Calculated properties

Task: estimate the r2SCAN result for In2Si2O7 [C2/m].
Answer: volume 12.0 Å³/atom
In experiments on it, the volume is 11.89 Å³/atom (300 K, diffraction).

Task: estimate the r2SCAN result for KCuMoS₄ [I-4, No. 82].
Answer: density 3.10 g/cm³ and cohesive energy 4.01 eV/atom

Q: What does r2SCAN give for silver zinc phosphate [P2₁/c, No. 14]?
A: The magnetic moment is 0.00 μB/atom.

Task: estimate the r2SCAN+rVV10 result for Ir₂Te₂BrCl [Pmm2, No. 25].
Answer: formation energy -0.38 eV/atom